Computed values

Formula; Symmetry; Case; experimental value; Functional; Remark; Result
MnCo2Zn2; R-3m; -; -; r²SCAN; -; "absorption cross section per unit volume of a small sphere in water from 400 to 700 nm 16 μm²/μm³; absorption cross section per unit volume of a small sphere in water from 700 to 1350 nm 8.0 μm²/μm³"
CrPt₃; I4/mmm; -; CrPt3 (Pm-3m): ordered moment 2.88 μB (for Cr, polarized neutron diffraction); LDA; -; "DOS within ~0.4 eV of EF 1.089 states/eV per atom; largest single-site spin moment (m_max) 1.923 μB"
SrZn₂GaSi; I4mm; -; -; r²SCAN; -; "PDOS(EF) of strontium 4d orbitals per eV per atom of Sr 0.31; PDOS(EF) of zinc 3d orbitals per eV per atom of Zn 0.010; PDOS(EF) of gallium 4s orbitals per eV per atom of Ga 0.017; PDOS(EF) of gallium 4p orbitals per eV per atom of Ga 0.40; PDOS(EF) of silicon 3p orbitals per eV per atom of Si 0.20"
junction between GaAs and In₀.₃₁₂₅Al₀.₂₅Ga₀.₄₃₇₅As₀.₃₁₂₅P₀.₆₈₇₅, coherently strained to (001)-oriented GaAs; -; -; -; HSE06 + spin-orbit coupling; -; "barrier height for electrons going from GaAs to In₀.₃₁₂₅Al₀.₂₅Ga₀.₄₃₇₅As₀.₃₁₂₅P₀.₆₈₇₅ 0.292 eV; barrier height for holes going from GaAs to In₀.₃₁₂₅Al₀.₂₅Ga₀.₄₃₇₅As₀.₃₁₂₅P₀.₆₈₇₅ 0.397 eV; calculated bandgap of GaAs 1.30 eV; calculated bandgap of In₀.₃₁₂₅Al₀.₂₅Ga₀.₄₃₇₅As₀.₃₁₂₅P₀.₆₈₇₅ 1.99 eV"
Mg2SbSe; R-3m; -; -; r²SCAN; -; "hyperbolic window width 0.84 eV; mean imaginary dielectric constant ε₂ due to interband transitions at wavelengths of 800 to 2500 nm 3.1"
AgGaTeSe; I212121; at 300 K; -; r2SCAN+rVV10; -; "upper cut-off frequency enclosing 50% of the integrated spectral thermal conductivity κ(ω) 35 cm⁻¹; upper cut-off frequency enclosing 90% of the integrated spectral thermal conductivity κ(ω) 94 cm⁻¹"
silicon; -; native silicon interstitial (Siᵢ); -; r2SCAN with HSE06 band edges; further charges may be stable; "ZPL energy for hole capture by the 0 charge state 0.62 eV; Franck–Condon shift for hole capture at charge 0 0.54 eV; avg. phonon energy (h⁺ capture at q = 0) 14 meV; Huang–Rhys factor (lower bound) for hole capture in the 0 charge state 37.3; classical hole capture barrier (q = 0) 0.00 eV"
LaYMg₂; P4/mmm; -; -; r²SCAN; -; "La–Mg nearest-neighbor distance 3.37 Å; Y–Mg nearest-neighbor distance 3.37 Å"
gallium fluoride; Fd-3m; -; GaF3 (R-3c): bulk modulus 28 GPa (powder, angle-dispersive X-ray diffraction up to 10 GPa); r²SCAN; -; "slope of Eg versus pressure 118 meV/GPa; calculated band-gap deformation potential dE_g/d ln V -8.29 eV; calculated direct band gap deformation potential ∂Eg,dir/∂ln V -7.67 eV; incompressibility K 70.2 GPa"
Co6PtNi5; Immm; -; -; PBEsol; -; volume 10.8 Å^3/atom
CuScTe₂; I-42d; -; -; vdW-DF3-opt1; -; heat of formation -0.57 eV per atom
SrBON; P21/c; at 600 K; -; r²SCAN; -; "lattice thermal conductivity along the a axis within a single 100 nm grain 1.2 W/m-K; intragrain lattice thermal conductivity along b for a grain size of 100 nm 1.6 W/m-K; c-axis lattice thermal conductivity of a single 100 nm grain 0.94 W/m-K"
Ba₅SnTe₆; C2/m; tellurium antisite on the tin site (Te_Sn); -; r2SCAN+rVV10 with HSE06 band edges; further charges may be stable; PL band width W(300 K) for electron capture by the -1 state 0.41 eV
TiCrMn; I4mm; -; -; SCAN; -; calculated energy band gap 0.00 eV
beta-cuprous aluminum tetrachloride; -; at 300 K; -; r2SCAN+rVV10; -; "phonon frequency below which 50% of the heat is carried for a grain size of 100 nm 26 cm⁻¹; phonon frequency below which 90% of the heat is carried for a grain size of 100 nm 49 cm⁻¹"
Y2CoGa8; P4/mmm; -; -; r²SCAN; -; "average on-site force constant of Y 160 N/m; average on-site force constant of Co 153 N/m; average on-site force constant of Ga 86 N/m"